Experimentally, V2O5 (Pmmn) has a density of 3.35 g/cm³ (298 K) and a cohesive energy of 5.56 eV per atom. With r²SCAN+rVV10, we obtain for high-pressure δ-V₂O₅ a volumetric mass density of 4.29 g/cm³, a decomposition energy (negative if stable) of 25 meV/atom and a cohesive energy of the solid of 5.93 eV/atom.
Calculations on ThPt₂Ge₂ (#129) with r2SCAN yield a volumetric mass density of 13.4 g/cm³.
Experiment gives BeTe (F-43m) a cohesive energy of 661 kJ/mol, or 3.43 eV per atom (heats of formation). Experiment gives BeTe (zincblende, F-43m) a density of 5.09 g/cm³ (calculated (X-ray) density). With r²SCAN+rVV10, we obtain for wurtzite BeTe a volumetric mass density of 5.06 g/cm³, a decomposition energy (negative if stable) of 7 meV/atom and a cohesive energy of the solid of 3.65 eV/atom.
With r²SCAN+rVV10, we obtain for LaHg2Bi (P4/mmm) a volumetric mass density of 11.22 g/cm³, a cohesive energy of the solid of 2.67 eV/atom and a N(EF) of 0.36 per eV per atom.
As measured, Y2Co2Ga (Immm) has a = 4.105, b = 5.382, c = 8.457 Å (single-crystal and powder diffraction, on the paper's own axes). Calculations on Y2Co2Ga (Immm) with r2SCAN yield a volumetric mass density of 6.696 g/cm³, a ⟨dNN⟩ of 2.566 Å, a lattice constant a of 4.066 Å, a lattice constant b of 5.364 Å, a c-axis lattice parameter of 8.311 Å and an average Co-site bond length (10 nearest neighbors) of 2.783 Å.
With r2SCAN, we obtain for W–Mg–Si metallic glass (61 at.% W, 12 at.% Mg and 27 at.% Si) (remark: a learned potential made the glass) a gravimetric density of 12.821 g/cm³, an average number of nearest neighbors per atom of 12.143, a mean bond length of 2.825 Å and a formation energy per atom of 0.201 eV/atom.
With r2SCAN, we obtain for Au₃Ge (#59) a volumetric mass density of 15.50 g/cm³, a ⟨dNN⟩ of 2.839 Å, a lattice constant a of 4.901 Å, a lattice constant b of 5.845 Å, a c-axis lattice parameter of 4.964 Å and an average Au-site bond length (12 nearest neighbors) of 2.931 Å.
Calculations on Tl₃Sr₂YO₈ (#11) with r2SCAN yield a volumetric mass density of 8.06 g/cm³, a decomposition energy (negative if stable) of 11 meV/atom and a cohesive energy of the solid of 4.63 eV/atom.
As measured, LiGaO2 (orthorhombic, Pna21) has a density of 4.175 g/cm³. Calculations on LiGaO₂ (#26) with r²SCAN+rVV10 yield a volumetric mass density of 4.29 g/cm³, a decomposition energy (negative if stable) of 7 meV/atom and a cohesive energy of the solid of 4.83 eV/atom.
Calculations on BaCuBiSb (P4/nmm) with r²SCAN+rVV10 yield a volumetric mass density of 7.47 g/cm³.
With r²SCAN+rVV10, we obtain for In₂SeS₂ (#109) a volumetric mass density of 4.10 g/cm³, a decomposition energy (negative if stable) of 70 meV/atom and a cohesive energy of the solid of 3.50 eV/atom.
Calculations on La2Pt4Ga3Ge (P-4m2) with r2SCAN (remark: elastically unstable) yield a volumetric mass density of 11.4 g/cm³.
Calculations on ZrZnAl₂ (#123) (spin-unpolarized) with r2SCAN yield a volumetric mass density of 5.23 g/cm³, a cohesive energy of the solid of 4.10 eV/atom and a N(EF) of 0.234 per eV per atom.
Experiment gives CaB2H8 (phase not stated) a density of 1.069 g/cm³. With r2SCAN, we obtain for CaB2H8 (Fddd) a volumetric mass density of 0.92 g/cm³, a decomposition energy (negative if stable) of 300 meV/atom and a cohesive energy of the solid of 3.11 eV/atom.
Calculations on Ti₂PdC (#194) with r2SCAN yield a volumetric mass density of 6.80 g/cm³, a decomposition energy (negative if stable) of 46 meV/atom, a cohesive energy of the solid of 6.03 eV/atom and a N(EF) of 0.84 per eV per atom.
With r²SCAN+rVV10, we obtain for a-Hf-Sc-O-N (cation ratio Hf:Sc = 56:44, N/(N+O) = 0.06) (remark: a learned potential made the glass) a gravimetric density of 7.297 g/cm³, a Young's modulus of 155.349 GPa, a mean cation coordination number of 6.186, a mean bond length of 2.116 Å and a formation energy per atom of -3.630 eV/atom.